BaYPdSe3 (space group Pnma); r2SCAN+rVV10; energy above hull: 48 meV/atom; cohesive energy: 4.96 eV/atom; states at Fermi level: 0.20 per eV per atom; unenhanced Sommerfeld coefficient: 2.82 mJ/(mol K²); density: 5.91 g/cm³
La4CoRu (space group P21/c); r2SCAN; energy above hull: 74 meV/atom; cohesive energy: 4.59 eV/atom; states at Fermi level: 0.65 per eV per atom; unenhanced Sommerfeld coefficient: 9.12 mJ/(mol K²); density: 6.37 g/cm³
SrBiMnFeO6 (space group R3); r2SCAN+U; vibrational entropy (50 K): 16 J/(mol K); vibrational entropy (100 K): 56 J/(mol K); vibrational entropy (200 K): 143 J/(mol K); vibrational entropy (298 K): 216 J/(mol K); vibrational entropy (600 K): 370 J/(mol K); vibrational entropy (1000 K): 493 J/(mol K)
marcasite-type ruthenium diarsenide (RuAs2) (space group Pnnm); r2SCAN; volume at 300 K: 16.98 Å³/atom; density at 300 K: 8.18 g/cm³; static bulk modulus: 160 GPa; bulk modulus at 0 K: 158 GPa; bulk modulus at 300 K: 156 GPa; heat capacity at constant pressure at 300 K: 69.0 J/(mol K) [measured: volume 16.61 Å³/atom (diffraction), density 8.364 g/cm³ (loellingite, 298 K)]
Sc2FeC2 (space group C2/m), (001) surface plane, thickness t = 10.8 Å; PBEsol+DMFT; electronic heat capacity coefficient γ: 22.005 mJ/(mol K²)
amorphous Zr54Ni21Cu17Si8; r2SCAN (remark: a learned potential made the glass); vibrational entropy at 300 K: 4.26 k_B per atom; zero-point energy: 29.6 meV/atom
Rb3AgSn2Cl9 (space group P-3m1); r2SCAN+rVV10; energy above hull: 82 meV/atom; cohesive energy: 3.21 eV/atom; states at Fermi level: 0.23 per eV per atom; unenhanced Sommerfeld coefficient: 8.2 mJ/(mol K²); density: 3.41 g/cm³; formation energy with spin-orbit coupling: -1.577 eV/atom
Ta4CoP (space group P4/mcc); r2SCAN; isochoric heat capacity (50 K): 39.6 J/(mol K); isochoric heat capacity (100 K): 90.0 J/(mol K); isochoric heat capacity (200 K): 127.8 J/(mol K); isochoric heat capacity (298 K): 138.6 J/(mol K); isochoric heat capacity (600 K): 147.0 J/(mol K); isochoric heat capacity (1000 K): 148.8 J/(mol K)
VMo2Cr (space group Fm-3m); r2SCAN; energy above hull: 112 meV/atom; cohesive energy: 4.84 eV/atom; states at Fermi level: 0.55 per eV per atom; unenhanced Sommerfeld coefficient: 5.16 mJ/(mol K²); density: 8.81 g/cm³
MgTaRu2 (space group Fm-3m); PET-OMAD-S (machine-learned potential); lowest optical phonon at the zone centre (negative if imaginary): 152.3 cm⁻¹; mean linear thermal expansion coefficient at 300 K: 7.909 10⁻⁶/K; mean Grüneisen parameter at 300 K: 1.841; heat capacity at constant pressure at 300 K: 93.04 J/(mol K); entropy at 298.15 K: 118.80 J/(mol K)
wurtzite BeTe (space group P63mc); r2SCAN; mean linear thermal expansion coefficient at 300 K: 7.789 10⁻⁶/K; mean Grüneisen parameter at 300 K: 0.917; heat capacity at constant pressure at 300 K: 41.72 J/(mol K); entropy at 298.15 K: 52.68 J/(mol K) [measured: BeTe (F-43m): linear thermal expansion coefficient 7.66 10⁻⁶/K (300 K, handbook value)]
V2Mo4Ga3C3 (space group C2/c); r2SCAN; energy above hull: 40 meV/atom; cohesive energy: 5.55 eV/atom; states at Fermi level: 0.61 per eV per atom; unenhanced Sommerfeld coefficient: 17.2 mJ/(mol K²); density: 7.95 g/cm³
Au2Nb3 (space group I4/mmm), under 3 GPa; PBEsol+DMFT; electronic heat capacity coefficient γ: 14.635 mJ/(mol K²)
TaNbN (space group P4/nmm); PET-OMAD-S (machine-learned potential); lowest optical phonon at the zone centre (negative if imaginary): 97.60 cm⁻¹; mean linear thermal expansion coefficient at 300 K: 6.662 10⁻⁶/K; mean Grüneisen parameter at 300 K: 1.720; heat capacity at constant pressure at 300 K: 62.94 J/(mol K); entropy at 298.15 K: 74.76 J/(mol K)
SrPd3O4 (space group Pm-3n); r2SCAN; isochoric heat capacity (50 K): 24.8 J/(mol K); isochoric heat capacity (100 K): 70.4 J/(mol K); isochoric heat capacity (200 K): 131.2 J/(mol K); isochoric heat capacity (298 K): 160.8 J/(mol K); isochoric heat capacity (600 K): 188.0 J/(mol K); isochoric heat capacity (1000 K): 195.2 J/(mol K)
Al2AsP (space group P-4m2); r2SCAN; isochoric heat capacity (50 K): 14.8 J/(mol K); isochoric heat capacity (100 K): 38.8 J/(mol K); isochoric heat capacity (200 K): 71.6 J/(mol K); isochoric heat capacity (298 K): 84.8 J/(mol K); isochoric heat capacity (600 K): 95.6 J/(mol K); isochoric heat capacity (1000 K): 98.4 J/(mol K)
Sc4Pt2Cu (space group R-3m); r2SCAN; energy above hull: 35 meV/atom; cohesive energy: 5.37 eV/atom; states at Fermi level: 0.69 per eV per atom; unenhanced Sommerfeld coefficient: 11.41 mJ/(mol K²); density: 7.79 g/cm³; formation energy with spin-orbit coupling: -0.897 eV/atom
AgNi2SbTe4 (space group I-42m); PBEsol+DMFT; electronic heat capacity coefficient γ: 19.176 mJ/(mol K²)
Rb2NaIn3Te6 (space group Ibam), temperature: 300; self-consistent phonons (a learned potential corrected by r2SCAN+rVV10, on DFT's structure as the potential relaxed it when warm); lowest static frequency in the superlattice at 300 K by SCPH in a potential corrected to r2SCAN: 16 cm⁻¹; static frequency of the softest mode that doubles the cell at 300 K by SCPH in a potential corrected to r2SCAN: 16 cm⁻¹; static frequency of the lowest optical mode at Γ at 300 K by SCPH in a potential corrected to r2SCAN: 29 cm⁻¹; anharmonicity σ, with zero-point motion, at 300 K by SCPH in a potential corrected to r2SCAN: 0.25; vibrational free energy at 300 K by SCPH in a potential corrected to r2SCAN: -70.3 meV per atom; vibrational entropy at 300 K by SCPH in a potential corrected to r2SCAN: 575 J/(mol K)
Sr5Mg2Sb5F (space group Cmcm); r2SCAN+rVV10; energy above hull: 0.0 meV/atom; cohesive energy: 3.64 eV/atom; states at Fermi level: 0.04 per eV per atom; unenhanced Sommerfeld coefficient: 1.3 mJ/(mol K²); density: 4.73 g/cm³; formation energy with spin-orbit coupling: -1.473 eV/atom
BaMg5 (space group P6/mmm); r2SCAN; energy above hull: 7 meV/atom; cohesive energy: 1.84 eV/atom; states at Fermi level: 0.56 per eV per atom; unenhanced Sommerfeld coefficient: 7.98 mJ/(mol K²); density: 2.45 g/cm³
Y5Ru4Si14 (space group P21/c); r2SCAN; energy above hull: 0.0 meV/atom; cohesive energy: 5.55 eV/atom; states at Fermi level: 0.33 per eV per atom; unenhanced Sommerfeld coefficient: 17.9 mJ/(mol K²); density: 5.14 g/cm³
Ni5GeB2 (space group I4/mcm); r2SCAN; energy above hull: 50 meV/atom; cohesive energy: 5.19 eV/atom; states at Fermi level: 0.47 per eV per atom; unenhanced Sommerfeld coefficient: 8.88 mJ/(mol K²); density: 8.29 g/cm³
NiNb3Se6 (space group P6322); r2SCAN; energy above hull: 6 meV/atom; cohesive energy: 4.84 eV/atom; states at Fermi level: 0.34 per eV per atom; unenhanced Sommerfeld coefficient: 7.9 mJ/(mol K²); density: 6.76 g/cm³
Ca2Mg3Zn (space group P63/mmc); r2SCAN; energy above hull: 19 meV/atom; cohesive energy: 1.95 eV/atom; states at Fermi level: 0.56 per eV per atom; unenhanced Sommerfeld coefficient: 7.92 mJ/(mol K²); density: 2.35 g/cm³
HfAu5 (space group Cmmm); r2SCAN; energy above hull: 92 meV/atom; cohesive energy: 4.18 eV/atom; states at Fermi level: 0.41 per eV per atom; unenhanced Sommerfeld coefficient: 5.76 mJ/(mol K²); density: 17.84 g/cm³; formation energy with spin-orbit coupling: -0.285 eV/atom
PaGeSe (space group I4/mmm); r2SCAN; energy above hull: 0.0 meV/atom; cohesive energy: 5.41 eV/atom; states at Fermi level: 0.79 per eV per atom; unenhanced Sommerfeld coefficient: 5.55 mJ/(mol K²); density: 9.57 g/cm³; formation energy with spin-orbit coupling: -1.168 eV/atom
AlSiS (space group R-3m); r2SCAN+rVV10; vibrational entropy (50 K): 3.9 J/(mol K); vibrational entropy (100 K): 16.2 J/(mol K); vibrational entropy (200 K): 43.2 J/(mol K); vibrational entropy (298 K): 66.0 J/(mol K); vibrational entropy (600 K): 113.1 J/(mol K); vibrational entropy (1000 K): 150.0 J/(mol K)
LaNi2GeSb (space group P4/nmm); r2SCAN+rVV10, harmonic, at constant volume; harmonic heat capacity at 298 K by r2SCAN: 118.5 J/(mol K)
La3Ni (space group Pnma); r2SCAN; energy above hull: 18 meV/atom; cohesive energy: 4.26 eV/atom; states at Fermi level: 0.88 per eV per atom; unenhanced Sommerfeld coefficient: 8.28 mJ/(mol K²); density: 6.67 g/cm³
Cs3Sc2ZrTe6 (space group C2/m); r2SCAN+rVV10; energy above hull: 30 meV/atom; cohesive energy: 4.01 eV/atom; states at Fermi level: 0.44 per eV per atom; unenhanced Sommerfeld coefficient: 12.5 mJ/(mol K²); density: 5.33 g/cm³; formation energy with spin-orbit coupling: -1.360 eV/atom
titanium monosulfide (TiS) (space group P-6m2); PBEsol+DMFT; electronic heat capacity coefficient γ: 0.840 mJ/(mol K²)